Computed values

Task: estimate the r²SCAN result for Ti3Rh4Cu [R-3m].
Answer: mean interband ε2 from 800 to 2500 nm 34

Task: estimate the G0W0+BSE result for cubic Li3Sb ((001) plane strained biaxially by +3%).
Answer: refractive index at 589 nm with excitons 3.801

Q: What does r²SCAN+SOC give for free holes in In6WO12 [R-3] (remark: The holes are so heavy that they may hop rather than move in bands, which the calculation assumes)?
A: The Seebeck coefficient at 900 K (doping 1e+18 per cm³) is 905 μV/K, the Seebeck coefficient at 900 K (doping 1e+19 per cm³) is 707 μV/K, the Seebeck coefficient at 900 K (doping 1e+20 per cm³) is 509 μV/K and the Seebeck coefficient at 900 K (doping 1e+21 per cm³) is 313 μV/K.

Task: estimate the HSE result for ScPtCuSn [F-43m].
Answer: calculated band gap 0.00 eV

Q: What does MACE-MPA-0 (machine-learned potential) give for SrMg2P2 [I4/mmm]?
A: The elastic constant C11 is 112.7 GPa, the elastic constant C12 is 8.59 GPa, the elastic constant C13 is 21.79 GPa, the elastic constant C33 is 74.20 GPa and the elastic constant C44 is -4.92 GPa.

Task: estimate the r²SCAN result for Y2RhSi2 [P4/mbm].
Answer: density of states within about 0.2 eV of the Fermi level 0.475 states/eV per atom

Q: What does HSE give for NaNbO3 [P4mm]?
A: The volume is 12.3 Å³ per atom.
In the lab, NaNbO3 (Pbcm) shows a volume of 11.88 Å³/atom (diffraction).

Task: estimate the r²SCAN result for the (110) UPt2Zn4 surface [P42/mnm].
Answer: work function 3.96 eV

Q: What does r²SCAN+rVV10 with HSE06 band edges give for the P_In defect in In2AsP [I-42d]?
A: The emission width at 300 K (hole capture at charge +1) is 0.27 eV.

Q: What does r²SCAN give for MgZnNb2N4 [R3m]?
A: The volume is 10.9 Å³ per atom.

Q: What does HSE give for CaLa3Rh4O12 [Pm]?
A: The sizes of the largest moments within atomic spheres (Rh) is 0.23 μB and the sizes of the largest moments within atomic spheres (O) is 0.15 μB.

Q: What does HSE give for Ni5InTe [P4/mmm]?
A: The calculated band gap is 0.00 eV.

Task: estimate the r²SCAN result for Y4ScIn2 [R-3m].
Answer: site moments (Sc) 0.69 μB and site moments (In) -0.07 μB

Task: estimate the r²SCAN result for Hf2ZrAu6 [C2/m].
Answer: colour CIELAB (L*) 75, colour CIELAB (a*) 0.00, colour CIELAB (b*) 3 and colour CIELAB (C*) 3

Task: estimate the r²SCAN+SOC result for Cs3ZrOF5 [I4mm].
Answer: valence spin splitting 9 meV and conduction spin splitting 0.00 meV

Q: What does r²SCAN give for ZrTaCo [Fddd]?
A: The states at Fermi level with spin-orbit coupling is 0.76 per eV per atom and the cohesive energy with spin-orbit coupling is 6.05 eV/atom.

Q: What does SevenNet-l3i5 (machine-learned potential) give for 1T-PdS2 (remark: doubtful: it includes the strain energy of another functional's geometry)?
A: The formation energy is -0.16 eV per atom.
In experiments on PdS2 (Pbca), the formation enthalpy is -81.2 kJ/mol (298 K).

Q: What does r²SCAN give for CoNi2AgN [P4/mmm]?
A: The spin polarisation of current is 7 %.

Task: estimate the r²SCAN shifted to the HSE06 gap result for BaRhV2O8 [P-3].
Answer: calculated onset above band gap 0.00 eV, onset of direct absorption at 10 per μm 1.57 eV, direct absorption at 589 nm 0.25 per μm and efficiency of an ideal solar cell 0.5 μm thick by direct absorption 22.0 %

Task: estimate the r²SCAN+rVV10 with HSE06 band edges result for the Al_Tb defect in Sr2TbAlSe5 [Cmc21] (in the growth environment that most promotes this defect).
Answer: formation energy with Fermi level at valence band top (charge +2) 0.79 eV, formation energy with Fermi level at valence band top (charge +1) 0.48 eV, formation energy with Fermi level at valence band top (charge 0) 0.73 eV, formation energy with Fermi level at valence band top (charge -1) 3.25 eV and formation energy with Fermi level at valence band top (charge -2) 6.38 eV

Q: What does r²SCAN give for In3AlN4 [Cm]?
A: The rms displacement along one axis at 0 K (In) is 0.034 Å, the rms displacement along one axis at 0 K (Al) is 0.045 Å and the rms displacement along one axis at 0 K (N) is 0.052 Å.

Task: estimate the GGA-PBEsol result for ZnIn2SnO6 [R-3].
Answer: lowest optical phonon at the zone centre (negative if imaginary) 103.8 cm⁻¹

Task: estimate the r²SCAN result for Nb2WPd [Cmmm].
Answer: formation energy -0.17 eV per atom

Task: estimate the HISS result for TiNi4Cu [F-43m] (with the lattice vectors of ScNi4Cu).
Answer: calculated band gap 0.00 eV